First-principles data

compound & space group & case & method & remark & result & measured \\
\hline
NaZn(OH)$_3$·3H$_2$O & P-1 & - & r2SCAN+rVV10 shifted to the HSE06 gap & - & refractive index at long wavelengths 1.51; electronic permittivity 2.27; refractive index at 589 nm 1.52; birefringence at long wavelengths 0.028; birefringence at 589 nm 0.029; Abbe number 64 & - \\
La$_3$N$_2$Br & P6$_3$/mmc & - & r²SCAN & - & volume 21.9 Å³/atom & - \\
Pt$_6$CoCr & P4mm & (001) in-plane biaxial strain of -1% & HSEsol & - & theoretical band gap 0.00 eV & - \\
Hg5S3Se2 & R3m & - & PET-MAD-S 1.6 (machine-learned potential) & - & lowest optical phonon at the zone centre (negative if imaginary) 17.12 cm⁻¹ & - \\
VSrF$_5$ & P2$_1$/c & - & r2SCAN+U & - & Neel temperature 1.1 K; mean field temperature 16 K; Curie Weiss temperature 11 K & - \\
UTlNaBr$_6$ & P-31c & - & r2SCAN+U & - & volume 37.7 Å³/atom & - \\
NbCrSe$_4$S & P2$_1$/m & for T = 300 K & r2SCAN+rVV10 & - & median speed (heat carriers along the best direction) 1.7 km/s; median lifetime (heat carriers along the best direction) 15 ps & - \\
tungsten silicide (WSi$_2$) & Fddd & spin polarisation off & r²SCAN & - & volume 13.4 Å³/atom & WSi2 (I4/mmm): volume = 13.48 Å³/atom (diffraction) \\
magnesium selenate (MgSeO$_4$) & Cmcm & Mg self-interstitial (Mg$_{\mathrm{i}}$) & r2SCAN with HSE06 band edges & further charges may be stable & unpaired electrons (charge +2) 0.00; unpaired electrons (charge +1) 1; unpaired electrons (charge 0) 0.00 & - \\
V6WFe5 & Immm & - & r2SCAN + spin-orbit coupling & - & magnetic hardness parameter 2.62; bound on the energy product 14 kJ/m³; spin magnetisation 0.27 T & - \\
Fe$_2$LaC$_2$ & Fddd & - & r²SCAN & - & electrons per atom (filled shells, La 5d) 2.2; electrons per atom (filled shells, La 4f) 0.3; band centre from the Fermi level (filled shells, La 4f) -2.28 eV; electrons per atom (filled shells, Fe 3d) 6.7; band centre from the Fermi level (filled shells, Fe 3d) -2.44 eV; electrons per atom (filled shells, C 2p) 3.3 & - \\
PtPdY$_2$ & Pmc2$_1$ & - & r²SCAN & - & width of hyperbolic range 0.00 eV; mean interband ε2 from 800 to 2500 nm 33 & - \\
NaGeO$_6$I & P312 & (0001) in-plane biaxial strain of -3% & AM05 & - & lowest optical phonon at the zone centre (negative if imaginary) 146.8 cm⁻¹ & - \\
Ru$_3$MgSb$_3$ & Pm & - & r2SCAN+rVV10 & - & density 8.92 g/cm³; energy above competing phases 186 meV/atom; cohesive energy 4.42 eV/atom; states at Fermi level 0.34 per eV per atom & - \\
TbCeLa$_2$N$_4$ & P2/m & - & r²SCAN & - & volume 16.8 Å³/atom & - \\
Cu$_3$CrTe$_2$Se$_2$ & Cmm2 & - & r²SCAN & - & formation energy -0.26 eV/atom & - \\
La3AlC & Pm-3m & (111) surface, ending in La3Al over C & r²SCAN & - & work function 2.98 eV & - \\
UTl$_3$Te$_4$ & P2/c & - & r2SCAN+rVV10 & - & energy above hull 39 meV/atom; cohesive energy 3.44 eV/atom; density 7.87 g/cm³; formation energy with spin-orbit coupling -0.528 eV/atom & - \\
Rh$_2$TaZr & Amm2 & - & r²SCAN & - & resistivity times mean free path along worst axis 21.9 ×10⁻¹⁶ Ω m² & - \\
Zn$_{12}$Ni$_5$Sr$_2$ & R-3m & - & r²SCAN & - & interband ε2 (3 eV) 13; interband ε2 (5 eV) 5.4 & - \\
CrPt5 & Pm & +2.4% uniaxial strain along [010] & optB86b-vdW & - & magnetic moment 0.00 μB/atom & - \\
elpasolite-type FeLiK$_2$F$_6$(100) slab & Fm-3m & - & r²SCAN & - & surface energy 0.50 J/m2 & - \\
Ta$_3$As & I-4 & - & r²SCAN & - & unscreened plasma energy of free electrons 1.84 eV; least unscreened plasma energy over polarisations 1.65 eV; lowest plasmon 21.71 eV; sunlight absorbed by an opaque piece 42 %; daylight through a 10 nm film 19 %; width of hyperbolic range 0.00 eV & - \\
TiAuF$_6$ & P-1 & - & r2SCAN+U+rVV10 & - & nearest neighbours (Ti–F) 1.82 Å; nearest neighbours (Au–F) 2.12 Å & - \\
PbTl$_3$Rb$_3$O$_8$ & R-3m & - & HSE & - & theoretical band gap 2.13 eV & - \\
MnMo5 & Cmmm & - & PET-OMat-S (machine-learned potential) & not the ground state & lowest optical phonon at the zone centre (negative if imaginary) 123.9 cm⁻¹ & - \\
Sb$_2$TeSe$_2$ & R3m & - & HSE06 + spin-orbit coupling & - & electron mass in the lightest direction 0.15 m_e; electron mass in the heaviest direction 0.39 m_e; electron density of states mass 0.30 m_e; effective density of conduction states at 300 K 4.1e+18 per cm³; hole mass 0.23 m_e; hole mass in the lightest direction 0.21 m_e & - \\
aluminium nitride (AlN) & - & pair made of a substitutional Be impurity at the Al site and a substitutional B impurity at the Al site (Be$_{\mathrm{Al}}$–B$_{\mathrm{Al}}$) & HSE & the host may rearrange around B_Al–Be_Al(+1) & binding energy (positive if they attract) (Fermi level at the valence band's top) 0.22 eV & - \\
LaCa$_3$P$_2$N & Immm & electrons as charge carriers & r2SCAN + spin-orbit coupling & The undoped crystal's own electrons and holes change the coefficient by 10 μV/K or more up to 10¹⁸ per cm³ at 900 K, and the second set's often at heavier doping and lower temperature too. Those values hang on the gap, and on giving electrons and holes the same relaxation time. r2SCAN usually makes a gap too narrow. HSE06 gives these bands a gap of 1.41 eV & highest power factor over relaxation time (with a coefficient of at least 100 microvolt per K, 300 K) 3.4 ×10¹⁰ W/(m K² s); highest power factor over relaxation time (with a coefficient of at least 100 microvolt per K, 600 K) 10 ×10¹⁰ W/(m K² s); highest power factor over relaxation time (with a coefficient of at least 100 microvolt per K, 900 K) 27 ×10¹⁰ W/(m K² s) & - \\
Ti$_4$Zr$_3$ & P6$_3$/m & - & r²SCAN & - & electrons per atom (filled shells, Zr 4d) 3.2; band centre from the Fermi level (filled shells, Zr 4d) -1.58 eV; electrons per atom (filled shells, Ti 3d) 2.8; band centre from the Fermi level (filled shells, Ti 3d) -1.32 eV & - \\
ZnAu$_2$Pd$_3$ & Cmmm & - & r²SCAN & - & electrons per atom (filled shells, Pd 4d) 9.5; band centre from the Fermi level (filled shells, Pd 4d) -2.37 eV; electrons per atom (filled shells, Au 5d) 9.7; band centre from the Fermi level (filled shells, Au 5d) -3.93 eV; electrons per atom (filled shells, Zn 3d) 10; band centre from the Fermi level (filled shells, Zn 3d) -7.03 eV & - \\
Ga$_2$Nb$_3$Ti(100) slab & Cmmm & slab thickness = 10.7 Å & r²SCAN & - & theoretical band gap 0.00 eV & - \\